r2SCAN+U+rVV10 shifted to the HSE06 gap gives Na<sub>2</sub>PbNiCl<sub>6</sub> (R3, #146) a refractive index at 589 nm (E ⊥ c) of 1.91 and a c-axis refractive index at 589 nm of 1.90.
r2SCAN+rVV10 shifted to the HSE06 gap gives LiCeBrCl<sub>4</sub> (C2/m, #12) an index of refraction at 589 nm for light polarized 17° from the c-axis of 1.64, a refractive index for 589 nm light polarised at an angle of 25° to the a-axis of 2.24 and a real part of the refractive index for E ∥ b at 589 nm of 2.18.
r2SCAN+rVV10 shifted to the HSE06 gap predicts that Na<sub>2</sub>Ce<sub>2</sub>NpS<sub>6</sub> (C2/m, #12) has a refractive index at 589 nm normal to the ab plane of 2.10, a refractive index n<sub>a</sub> at 589 nm of 2.86 and a real part of the refractive index for E ∥ b at 589 nm of 2.88.
r2SCAN+rVV10 shifted to the HSE06 gap predicts that C36H30Ge2O2 (P-1) has an index of refraction at 589 nm for light polarized 31° from the c-axis of 1.70, a principal refractive index at 589 nm (30° from b) of 1.78 and a refractive index for 589 nm light polarised at an angle of 53° to the a-axis of 1.82.
r2SCAN shifted to the HSE06 gap predicts that AgSO<sub>4</sub> (silver(II) sulfate) (P-1, #2) has a principal refractive index at 589 nm (55° from b) of 2.18, an index of refraction at 589 nm for light polarized 27° from the c-axis of 3.25 and a principal refractive index at 589 nm (43° from b) of 7.05.
r2SCAN+U shifted to the HSE06 gap predicts that BiMnVO<sub>5</sub> (P-1, #2) has an index of refraction at 589 nm for light polarized 45° from the c-axis of 2.25, a principal refractive index at 589 nm (44° from b) of 2.28 and a refractive index for 589 nm light polarised at an angle of 46° to the a-axis of 2.32.
r2SCAN+U+rVV10 shifted to the HSE06 gap gives ordered Zr<sub>0.5</sub>Ti<sub>0.5</sub>Br<sub>2</sub> (Cm, #8) a real part of the refractive index for E ∥ b at 589 nm of 2.73, a refractive index at 589 nm normal to the bc plane of 2.23 and a c-axis refractive index at 589 nm of 3.29.
r2SCAN shifted to the HSE06 gap gives hexagonal gallium(III) sulfide a refractive index at 589 nm (E ⊥ c) of 2.44 and a c-axis refractive index at 589 nm of 2.46.
r2SCAN+rVV10 shifted to the HSE06 gap predicts that Cs2RuBr2F4 (Fmmm) has a refractive index n<sub>a</sub> at 589 nm of 2.12, a real part of the refractive index for E ∥ b at 589 nm of 1.74 and a c-axis refractive index at 589 nm of 1.70.
r2SCAN+rVV10 shifted to the HSE06 gap predicts that Cs6PbS4 (P63mc) has a refractive index at 589 nm (E ⊥ c) of 2.27 and a c-axis refractive index at 589 nm of 2.18.
r2SCAN shifted to the HSE06 gap predicts that natroxalate (sodium oxalate) has a refractive index for 589 nm light polarised at an angle of 19° to the a-axis of 1.44, an index of refraction at 589 nm for light polarized 21° from the c-axis of 1.56 and a real part of the refractive index for E ∥ b at 589 nm of 1.70. In the lab, it shows a refractive index of 1.415 (at 589 nm, least principal value).
r2SCAN+rVV10 shifted to the HSE06 gap gives Ag<sub>2</sub>PdAuI<sub>6</sub> (P-1, #2) an index of refraction at 589 nm for light polarized 40° from the c-axis of 1.63, a refractive index for 589 nm light polarised at an angle of 38° to the a-axis of 2.37 and a principal refractive index at 589 nm (38° from b) of 2.63.
r2SCAN+rVV10 shifted to the HSE06 gap predicts that C<sub>18</sub>H<sub>17</sub>F<sub>3</sub>N<sub>2</sub> (P-1, #2) has a principal refractive index at 589 nm (25° from b) of 1.67, a refractive index for 589 nm light polarised at an angle of 40° to the a-axis of 1.77 and an index of refraction at 589 nm for light polarized 38° from the c-axis of 2.06.
r2SCAN shifted to the HSE06 gap + spin-orbit coupling gives C12H14Cl2I4N2Pb (P21/c) a real part of the refractive index for E ∥ b at 589 nm of 2.15, a refractive index for 589 nm light polarised at an angle of 9° to the a-axis of 2.22 and a refractive index at 589 nm for light polarized nearly perpendicular to the ab plane of 2.31.
r2SCAN+rVV10 shifted to the HSE06 gap predicts that C<sub>6</sub>H<sub>6</sub>BiCl<sub>4</sub>N<sub>3</sub> (P-1, #2) has a refractive index for 589 nm light polarised at an angle of 30° to the a-axis of 1.79, a refractive index at 589 nm for light polarized nearly perpendicular to the ab plane of 1.99 and a principal refractive index at 589 nm (25° from b) of 2.08.
r2SCAN+rVV10 shifted to the HSE06 gap gives C<sub>11</sub>H<sub>14</sub>N<sub>2</sub>O<sub>3</sub> (P1, #1) an index of refraction at 589 nm for light polarized 28° from the c-axis of 1.68, a refractive index for 589 nm light polarised at an angle of 40° to the a-axis of 1.94 and a principal refractive index at 589 nm (38° from b) of 1.97.
r2SCAN+rVV10 shifted to the HSE06 gap predicts that Sn<sub>4</sub>SiS<sub>6</sub> (Cc, #9) has a real part of the refractive index for E ∥ b at 589 nm of 3.14, an index of refraction at 589 nm for light polarized 50° from the c-axis of 3.20 and a refractive index for 589 nm light polarised at an angle of 14° to the a-axis of 3.84.
r2SCAN+U+rVV10 shifted to the HSE06 gap predicts that Rb2VCl3F (Immm) has a refractive index n<sub>a</sub> at 589 nm of 1.62, a real part of the refractive index for E ∥ b at 589 nm of 1.68 and a c-axis refractive index at 589 nm of 1.68.
r2SCAN shifted to the HSE06 gap gives ZnSiTeO6 (P-31c) a refractive index at 589 nm (E ⊥ c) of 1.94 and a c-axis refractive index at 589 nm of 1.84.
r2SCAN+rVV10 shifted to the HSE06 gap predicts that NaPbBiS3 (P21/m) has a refractive index at 589 nm for light polarized nearly perpendicular to the ab plane of 3.50, a real part of the refractive index for E ∥ b at 589 nm of 3.70 and a refractive index for 589 nm light polarised at an angle of 4° to the a-axis of 3.70.
r2SCAN shifted to the HSE06 gap gives La<sub>2</sub>O<sub>2</sub>Se (lanthanum oxyselenide) (I4/mmm, #139) a refractive index at 589 nm (E ⊥ c) of 2.45 and a c-axis refractive index at 589 nm of 2.32.
r2SCAN+rVV10 shifted to the HSE06 gap gives C<sub>9</sub>H<sub>8</sub>N<sub>2</sub> (Pc, #7) a refractive index at 589 nm for light polarized nearly perpendicular to the ab plane of 1.61, a refractive index for 589 nm light polarised at an angle of 5° to the a-axis of 1.94 and a real part of the refractive index for E ∥ b at 589 nm of 1.95.
r2SCAN+U shifted to the HSE06 gap gives LaBiZnFeO<sub>6</sub> (Pc, #7) a real part of the refractive index for E ∥ b at 589 nm of 2.58, a refractive index for 589 nm light polarised at an angle of 5° to the a-axis of 2.77 and a refractive index at 589 nm for light polarized nearly perpendicular to the ab plane of 3.30.
r2SCAN+rVV10 shifted to the HSE06 gap gives C<sub>12</sub>H<sub>10</sub>N<sub>2</sub>S<sub>2</sub>Sn (P-1, #2) a refractive index for 589 nm light polarised at an angle of 47° to the a-axis of 1.92, a principal refractive index at 589 nm (51° from b) of 2.04 and an index of refraction at 589 nm for light polarized 9° from the c-axis of 2.29.
r2SCAN shifted to the HSE06 gap gives CuCd<sub>2</sub>(PO<sub>4</sub>)<sub>2</sub> (P-1, #2) an index of refraction at 589 nm for light polarized 23° from the c-axis of 1.67, a principal refractive index at 589 nm (30° from b) of 1.75 and a refractive index for 589 nm light polarised at an angle of 48° to the a-axis of 1.78.
r2SCAN shifted to the HSE06 gap predicts that AsO<sub>2</sub> (arsenic dioxide) (C2/c, #15) has a real part of the refractive index for E ∥ b at 589 nm of 2.16, a refractive index for 589 nm light polarised at an angle of 33° to the a-axis of 2.23 and an index of refraction at 589 nm for light polarized 19° from the c-axis of 2.35.
r2SCAN+rVV10 shifted to the HSE06 gap gives Ca2AsP (R3m) a refractive index at 589 nm (E ⊥ c) of 2.76 and a c-axis refractive index at 589 nm of 4.48.
r2SCAN+rVV10 shifted to the HSE06 gap gives C<sub>16</sub>H<sub>16</sub>FN<sub>3</sub>O<sub>4</sub> (P-1, #2) a refractive index for 589 nm light polarised at an angle of 36° to the a-axis of 1.66, an index of refraction at 589 nm for light polarized 29° from the c-axis of 1.81 and a principal refractive index at 589 nm (52° from b) of 2.14.
r2SCAN+U shifted to the HSE06 gap gives Cs<sub>2</sub>AgFe<sub>3</sub>F<sub>12</sub> (P-1, #2) a c-axis refractive index at 589 nm of 1.55, a principal refractive index at 589 nm (31° from b) of 1.57 and a refractive index at 589 nm normal to the bc plane of 1.66.
r2SCAN shifted to the HSE06 gap predicts that Ba4Sm2Cu2O9 (P-4n2) has a refractive index at 589 nm (E ⊥ c) of 1.99 and a c-axis refractive index at 589 nm of 2.35.
r2SCAN shifted to the HSE06 gap gives Na<sub>2</sub>CuAlF<sub>7</sub> (Imma, #74) a refractive index n<sub>a</sub> at 589 nm of 1.40, a real part of the refractive index for E ∥ b at 589 nm of 1.37 and a c-axis refractive index at 589 nm of 1.37.
r2SCAN shifted to the HSE06 gap predicts that Ba2AgBiO6 (C2/m) has a refractive index for 589 nm light polarised at an angle of 9° to the a-axis of 2.90, a real part of the refractive index for E ∥ b at 589 nm of 3.21 and a refractive index at 589 nm for light polarized nearly perpendicular to the ab plane of 3.50.